| compound | space group | case | theory | remark | V/N [Å3/atom] | expt. |
|---|---|---|---|---|---|---|
| Ta2NbIr | Ama2 | - | DFT-PBEsol | - | 17 | - |
| WNiRu | P4/nmm | - | DFT-r2SCAN | - | 14 | - |
| Nd2SiO5 (neodymium monosilicate) | C2/c | - | DFT-r2SCAN | - | 15 | - |
| LiMnBi | P4/nmm | - | MACE-MPA-0 (machine-learned potential) | not the ground state | 24 | - |
| Ra12CaAu7 | R-3 | - | DFT-r2SCAN | - | 50 | - |
| Hf2FeIr3 | Cmmm | +1.5% uniaxial strain parallel to [001] | DFT-PBEsol | - | 15 | - |
| Mg2Cd2Zn3S7 | Cm | - | DFT-PBEsol | - | 22 | - |
| Y2MnNi4P3 | P-4m2 | - | DFT-r2SCAN | - | 14 | - |
| CsGaSe3 | P21/c | - | r2SCAN+rVV10 | - | 32 | volume 32.34 Å³/atom (diffraction) |
| NiAl2 | C2/m | under biaxial strain of -1.5% in the (100) plane | EAM (force field) | - | 13 | - |
| trigonal terbium trihydride | - | - | DFT-r2SCAN | - | 10 | - |
| CsYCdCl6 | P312 | - | DFT-r2SCAN | - | 35 | - |
| Ta4N3 | I4/mmm | +2.4% uniaxial strain parallel to [001] | DFT-PBEsol | - | 12 | - |
| Ag (elemental silver) | Fm-3m | - | MS-B86bl | - | 17 | volume 17.05 Å³/atom (293 K, diffraction) |
| GdYW2Si2C | Cm | - | DFT-r2SCAN | - | 18 | - |
| WO3 (tungsten(VI) oxide) | P213 | - | r2SCAN+U | - | 17 | WO3 (P21/c): volume 13.24 Å³/atom (diffraction) |